Na2CuFe2O6 (C2) | r²SCAN | theoretical least direct gap: 0.26 eV
SrLu2O2F4 (P-3m1) | HSE06 | theoretical band gap: 6.42 eV
PbMn2O4 (P21/m) | r²SCAN+U+rVV10 | density: 7.60 g/cm³ | energy above competing phases: 88 meV/atom
RbNdTe4 (P4/nbm) | r²SCAN | density: 5.48 g/cm³ | energy above competing phases: -12 meV/atom
Mg8SiGe3 (Pm-3m) | LDA | shear modulus (Hill average): 45.00 GPa | Young's modulus (Hill average): 107.0 GPa | highest zone-centre vibration of the computed cell: 330.9 cm⁻¹ | energy of mixing from Mg2Si and Mg2Ge in the Fm-3m structure: -0.004 meV/atom | Poisson's ratio (Hill average): 0.189 | longitudinal speed of sound in a polycrystal: 6.325 km/s
cubic antiperovskite Ca3NSb, -3% biaxial strain in the (111) plane | PBE0@PBE | theoretical smallest direct gap: 1.841 eV
chalcopyrite CuGaTe2 | PBEsol | volume: 26.8 Å³ per atom
TlF-I | r²SCAN+rVV10 | density: 8.66 g/cm³ | energy above competing phases: 19 meV/atom | cohesive energy: 3.49 eV/atom; vs measured: TlF (Pbcm): density 8.23 g/cm³ (277 K), cohesive energy 582 kJ/mol (heats of formation)
In2MoS2 (R3m) | r²SCAN+rVV10, for the best-conducting or the mean polarisation (remark: above a zero of ε1 at 4.22 eV that is too damped to count) | energy of the lowest plasmon for the best-conducting or the mean polarisation: 9.24 eV
UTeO6 (R-3) | r²SCAN | magnetic moment: 0.00 μB per atom
BeTe (F-43m), -1% uniaxial strain along [111] | GFN1-xTB (tight binding) | volume: 21.3 Å³ per atom
CdGeN2 (R3m) | PET-MAD-S 1.6 (machine-learned potential) | lowest optical phonon at the zone centre (negative if imaginary): 93.88 cm⁻¹
CeGdAu (Pnma) | r²SCAN | largest atomic moment: 7.19 μB | magnetisation: 0.00 T | size of the spin polarisation at Fermi level: 0.0 % | lead of parallel spins over the best other order: -8 meV per magnetic atom
BaMnAsF (P4/nmm) | r²SCAN | theoretical least direct gap: 1.33 eV
rock-salt SrTe (Fm-3m), +2.4% biaxial strain in the (110) plane | PBEsol | hole mass (harmonic mean over directions): 0.331 m_e | shear modulus (Hill average): 20.45 GPa | Young's modulus (Hill average): 50.31 GPa | energy relative to the unstrained cell: 8.494 meV/atom | mean in-plane stress, positive in tension: 1.542 GPa
K2WO4 (C2/m) | r²SCAN | density: 4.23 g/cm³ | energy above competing phases: -101 meV/atom; vs measured: density 4.208 g/cm³ (monoclinic)
Eu2Ir2HgSn3 (Cm) | r²SCAN | density: 11.21 g/cm³ | energy above competing phases: 42 meV/atom | cohesive energy: 4.17 eV/atom | states at Fermi level: 0.79 per eV per atom
B1 MgO, at 3 GPa | LAK | volume: 9.1 Å³ per atom; vs measured: MgO (Fm-3m) at ambient pressure: volume 9.44 Å³/atom (diffraction)
Mg3ZnSe4 (Cm) | PBEsol | static dielectric constant: 8.0
beta-LiAl, -1.5% uniaxial strain along [111] | r²SCAN | phonon-limited resistivity at 300 K: 34.9 μΩ cm; vs measured: unstrained LiAl (Fd-3m): resistivity 21 μΩ cm (295 K)
InGaAl2N4 (P-42m), +0.5% biaxial strain in the (001) plane | PBEsol | energy relative to the unstrained cell: 0.387 meV/atom | mean in-plane stress, positive in tension: 1.116 GPa
RbTlSe (P3m1) | r²SCAN+rVV10 | formation energy: -0.84 eV per atom
HfZrB2 (P4/mmm) | PBEsol | resistivity times mean free path, ρλ (in the basal plane): 7.101 10⁻¹⁶ Ω m² | resistivity times mean free path, ρλ (along c): 7.158 10⁻¹⁶ Ω m²
CdMnWBr7 (C2221) | r²SCAN+U+rVV10 | formation energy: -0.89 eV per atom